yttrium scandium oxide Y₇ScO₁₂ in C2/c, no. 15 | hybrid DFT (HSE06) | calculated smallest valence-to-conduction band separation at the same k-point: 5.54 eV
rubidium cadmium titanium chloride RbCdTiCl₆ in Cc, no. 9 | hybrid DFT (HSE06) | calculated smallest valence-to-conduction band separation at the same k-point: 2.73 eV
scandium tungsten nitride ScWN₃ in R3c, no. 161 | GW (G0W0 from r²SCAN) | calculated smallest valence-to-conduction band separation at the same k-point: 2.36 eV | quasi-particle pole strength at the valence band top: 0.75 | renormalisation factor Z at the conduction-band minimum: 0.78 | calculated band gap in the presence of spin-orbit coupling: 2.20 eV | calculated smallest direct gap including spin–orbit coupling (SOC): 2.23 eV
thallium barium sulfide Tl₄BaS₇ in Pmn2₁, no. 31 | hybrid DFT (HSE06) | calculated smallest valence-to-conduction band separation at the same k-point: 1.69 eV
calcium ytterbium iodide CaYbI₄ in P2/m, no. 10 | r²SCAN+rVV10 | calculated smallest valence-to-conduction band separation at the same k-point: 0.80 eV | calculated band gap in the presence of spin-orbit coupling: 0.30 eV
SrCd3O4 in R-3c | hybrid DFT (HSE06) | calculated smallest valence-to-conduction band separation at the same k-point: 1.14 eV | density ρ: 7.23 g/cc
ZrMo2O8 in Pmn21 | GW (G0W0 from r²SCAN) | calculated smallest valence-to-conduction band separation at the same k-point: 5.58 eV | quasi-particle pole strength at the valence band top: 0.74 | renormalisation factor Z at the conduction-band minimum: 0.79 | calculated band gap in the presence of spin-orbit coupling: 5.43 eV | calculated smallest direct gap including spin–orbit coupling (SOC): 5.58 eV
CsH2AsO4 in Fdd2 | hybrid DFT (HSE06) | calculated smallest valence-to-conduction band separation at the same k-point: 6.06 eV | calculated band gap in the presence of spin-orbit coupling: 6.06 eV
CuInSe2 in I-42m | hybrid DFT (HSE06) | calculated smallest valence-to-conduction band separation at the same k-point: 2.38 eV | calculated band gap in the presence of spin-orbit coupling: 2.10 eV; vs experiment: CuInSe2 (chalcopyrite, I-42d): band gap 1.0 eV (298 K), band gap 1.05 eV
perovskite YRuO₃ | hybrid DFT (HSE06) | calculated smallest valence-to-conduction band separation at the same k-point: 1.83 eV; vs experiment: band gap 0.07 eV (temperature dependence of resistivity)
Tl2SeI2Br4 in I4/m | hybrid DFT (HSE06) | calculated smallest valence-to-conduction band separation at the same k-point: 2.28 eV | calculated band gap in the presence of spin-orbit coupling: 1.90 eV | calculated smallest direct gap including spin–orbit coupling (SOC): 2.08 eV
Sn2SeCl2 in R-3m | hybrid DFT (HSE06) | calculated smallest valence-to-conduction band separation at the same k-point: 1.48 eV | calculated band gap in the presence of spin-orbit coupling: 1.42 eV | calculated smallest direct gap including spin–orbit coupling (SOC): 1.42 eV
C7H7FN2S in P21/c | hybrid DFT (HSE06) | calculated smallest valence-to-conduction band separation at the same k-point: 4.50 eV | calculated band gap in the presence of spin-orbit coupling: 4.47 eV
La2NICl2 in C2/m | r²SCAN+rVV10 | calculated smallest valence-to-conduction band separation at the same k-point: 2.57 eV | calculated band gap in the presence of spin-orbit coupling: 2.26 eV
cesium thallium tin selenide CsTlSnSe₃ in C2/m, no. 12 | r²SCAN+rVV10 | calculated smallest valence-to-conduction band separation at the same k-point: 1.99 eV | calculated band gap in the presence of spin-orbit coupling: 1.74 eV
calcium manganese oxide CaMn₂O₄ in Pbcm, no. 57 | hybrid DFT (HSE06) | calculated smallest valence-to-conduction band separation at the same k-point: 3.76 eV